First-principles data

formula, space group, case, method, result, observed
nitratine (nitrate of soda), R-3c, -, PET-OMAD-S (machine-learned potential), shear modulus (VRH average) 15.28 GPa; Young's modulus (Voigt–Reuss–Hill average) 38.85 GPa; elastic constant C11 60.12 GPa; elastic constant C12 21.47 GPa; elastic constant C13 17.33 GPa; elastic constant C33 33.73 GPa, "shear modulus 12 GPa (nitratine, single crystal, 298 K, isotropic average), C11 54.6 GPa (nitratine, single crystal, 298 K), C12 21.01 GPa (ultrasonic), C13 17.96 GPa (ultrasonic), C33 37.4 GPa (soda niter, single crystal, 298 K)"
Zr2CP, P-3m1, -, PET-OMat-S (machine-learned potential), shear modulus (VRH average) 83.41 GPa; Young's modulus (Voigt–Reuss–Hill average) 213.4 GPa; elastic constant C11 276.9 GPa; elastic constant C12 90.70 GPa; elastic constant C13 120.3 GPa; elastic constant C33 232.6 GPa, -
zirconium monotelluride, P-6m2, -, PBEsol, shear modulus (VRH average) 62.97 GPa; Young's modulus (Voigt–Reuss–Hill average) 157.5 GPa; elastic constant C11 144.6 GPa; elastic constant C12 62.98 GPa; elastic constant C13 89.20 GPa; elastic constant C33 205.8 GPa, -
Pd2CaSi2, I4/mmm, -, PET-OMAD-S (machine-learned potential), shear modulus (VRH average) 41.98 GPa; Young's modulus (Voigt–Reuss–Hill average) 111.6 GPa; elastic constant C11 159.5 GPa; elastic constant C12 58.15 GPa; elastic constant C13 95.20 GPa; elastic constant C33 179.4 GPa, -
matlockite PbFCl, -, -, PET-OMAD-S (machine-learned potential), shear modulus (VRH average) 19.60 GPa; Young's modulus (Voigt–Reuss–Hill average) 52.45 GPa; elastic constant C11 83.05 GPa; elastic constant C12 42.93 GPa; elastic constant C13 42.83 GPa; elastic constant C33 66.27 GPa, -
B1 magnesium telluride, -, -, PBEsol, shear modulus (VRH average) 33.29 GPa; Young's modulus (Voigt–Reuss–Hill average) 81.80 GPa; elastic constant C11 100.4 GPa; elastic constant C12 25.10 GPa; elastic constant C44 30.66 GPa, -
Ba3CdF8, Pm-3m, -, PBEsol, shear modulus (VRH average) 22.45 GPa; Young's modulus (Voigt–Reuss–Hill average) 60.93 GPa; highest Γ-point phonon frequency of the simulation cell 338.2 1/cm; Poisson's ratio (Hill) 0.357; longitudinal acoustic velocity (polycrystalline average) 4.350 km s⁻¹; transverse elastic wave velocity in the polycrystal 2.050 km s⁻¹, -
VZrC, R3m, -, SevenNet-l3i5 (machine-learned potential), shear modulus (VRH average) 47.18 GPa; Young's modulus (Voigt–Reuss–Hill average) 128.2 GPa; elastic constant C11 289.1 GPa; elastic constant C12 139.9 GPa; elastic constant C13 96.57 GPa; elastic constant C33 177.7 GPa, -
Al3NP2, P3m1, -, PBEsol, shear modulus (VRH average) 47.44 GPa; Young's modulus (Voigt–Reuss–Hill average) 123.3 GPa; elastic constant C11 161.9 GPa; elastic constant C12 67.89 GPa; elastic constant C13 59.40 GPa; elastic constant C33 232.7 GPa, -
NiRuHfSi2, I-4m2, -, PET-OMat-S (machine-learned potential), shear modulus (VRH average) 81.24 GPa; Young's modulus (Voigt–Reuss–Hill average) 212.8 GPa; elastic constant C11 261.1 GPa; elastic constant C12 153.8 GPa; elastic constant C13 132.2 GPa; elastic constant C33 322.4 GPa, -
SiGe7, P-43m, -, PBE, shear modulus (VRH average) 45.84 GPa; Young's modulus (Voigt–Reuss–Hill average) 110.4 GPa; highest Γ-point phonon frequency of the simulation cell 361.4 1/cm; enthalpy of mixing ΔH_mix with respect to pure Fd-3m germanium and Fd-3m silicon 11.88 meV atom⁻¹; Poisson's ratio (Hill) 0.204; empirical-model Hv 6.922 GPa, -
sodium monoxide, Fm-3m, at 5 GPa, PBEsol, shear modulus (VRH average) 37.98 GPa; Young's modulus (Voigt–Reuss–Hill average) 96.49 GPa; elastic constant C11 132.1 GPa; elastic constant C12 39.06 GPa; elastic constant C44 33.16 GPa, -
HgCdS2, P-4m2, -, PET-OMAD-S (machine-learned potential), shear modulus (VRH average) 15.69 GPa; Young's modulus (Voigt–Reuss–Hill average) 43.27 GPa; elastic constant C11 86.35 GPa; elastic constant C12 38.45 GPa; elastic constant C13 53.80 GPa; elastic constant C33 69.19 GPa, -
Nowotny–Juza lithium zinc phosphide, -, at 3 GPa, PBEsol, shear modulus (VRH average) 59.72 GPa; Young's modulus (Voigt–Reuss–Hill average) 144.6 GPa; elastic constant C11 151.4 GPa; elastic constant C12 49.35 GPa; elastic constant C44 66.35 GPa, -
Al2SbP, P-4m2, -, PET-OMAD-S (machine-learned potential), shear modulus (VRH average) 33.40 GPa; Young's modulus (Voigt–Reuss–Hill average) 85.55 GPa; highest Γ-point phonon frequency of the simulation cell 385.1 1/cm; ΔE_mix vs. F-43m AlSb and F-43m AlP 58.87 meV atom⁻¹; Poisson's ratio (Hill) 0.281; longitudinal acoustic velocity (polycrystalline average) 5.584 km s⁻¹, -
C40 VSi2, P6222, -, PET-OMAD-S (machine-learned potential), shear modulus (VRH average) 137.8 GPa; Young's modulus (Voigt–Reuss–Hill average) 328.0 GPa; elastic constant C11 359.1 GPa; elastic constant C12 57.66 GPa; elastic constant C13 90.49 GPa; elastic constant C33 396.5 GPa, "shear modulus 142 GPa, Young's modulus 331 GPa, C11 357.8 GPa (experimental value quoted from Chu et al. 1996), C12 50.6 GPa (experimental value quoted from Chu et al. 1996), C13 68.1 GPa (experimental value quoted from Chu et al. 1996), C33 422.3 GPa (experimental value quoted from Chu et al. 1996)"
Ni, Fm-3m, -, SevenNet-l3i5 (machine-learned potential), shear modulus (VRH average) 85.90 GPa; Young's modulus (Voigt–Reuss–Hill average) 227.6 GPa; elastic constant C11 282.9 GPa; elastic constant C12 183.3 GPa; elastic constant C44 123.8 GPa; Poisson's ratio (Hill) 0.325, "shear modulus 78 GPa (fcc), Young's modulus 200 GPa (fcc), C11 246.5 GPa (cubic, single crystal, 298 K), C12 150 GPa (fcc, single crystal, 300 K), C44 118.5 GPa (single crystal, magnetically saturated), Poisson's ratio 0.31 (293 K)"
B2NP, Cm, -0.75% uniaxial strain along [010], PBE+D3(BJ), shear modulus (VRH average) 108.5 GPa; Young's modulus (Voigt–Reuss–Hill average) 274.6 GPa; energy difference ΔE with respect to the unstrained lattice 0.889 meV atom⁻¹; applied uniaxial stress (σ > 0 for tension) -3.682 GPa; Poisson's ratio (Hill) 0.265, -
lithium nitrate, R-3c, -, PBEsol, shear modulus (VRH average) 28.66 GPa; Young's modulus (Voigt–Reuss–Hill average) 70.61 GPa; elastic constant C11 104.3 GPa; elastic constant C12 29.96 GPa; elastic constant C13 16.89 GPa, -
RuAl2, Fddd, -, PBEsol, shear modulus (VRH average) 109.9 GPa; Young's modulus (Voigt–Reuss–Hill average) 274.0 GPa; Poisson's ratio (Hill) 0.246; longitudinal acoustic velocity (polycrystalline average) 7.221 km s⁻¹; transverse elastic wave velocity in the polycrystal 4.190 km s⁻¹; Debye temperature (elastic) 578.5 K, "Debye temperature 520 K (orthorhombic TiSi2 type, ceramic, from elastic constants, ultrasonic pulse echo)"
WV2, Fd-3m, -, PET-MAD-S 1.6 (machine-learned potential), shear modulus (VRH average) 78.82 GPa; Young's modulus (Voigt–Reuss–Hill average) 209.6 GPa; elastic constant C11 327.9 GPa; elastic constant C12 143.3 GPa; elastic constant C44 70.93 GPa; Poisson's ratio (Hill) 0.330, -
fergusonite LaNbO4, C2/c, -, PBEsol, shear modulus (VRH average) 54.82 GPa; Young's modulus (Voigt–Reuss–Hill average) 144.1 GPa; Poisson's ratio (Hill) 0.314; longitudinal acoustic velocity (polycrystalline average) 5.786 km s⁻¹; transverse elastic wave velocity in the polycrystal 3.012 km s⁻¹, -
Hg2MgSeTe2, P3m1, on the lattice of MgCd2SeTe2, PBE, shear modulus (VRH average) 12.37 GPa; Young's modulus (Voigt–Reuss–Hill average) 33.58 GPa; elastic constant C11 59.31 GPa; elastic constant C12 31.55 GPa; elastic constant C13 26.64 GPa; elastic constant C33 63.54 GPa, -
KRb3F4, Pm-3m, -, PBEsol, shear modulus (VRH average) 15.20 GPa; Young's modulus (Voigt–Reuss–Hill average) 39.04 GPa; highest Γ-point phonon frequency of the simulation cell 185.8 1/cm; ΔE_mix vs. Fm-3m KF and Fm-3m RbF 8.545 meV atom⁻¹; Poisson's ratio (Hill) 0.284; longitudinal acoustic velocity (polycrystalline average) 3.727 km s⁻¹, -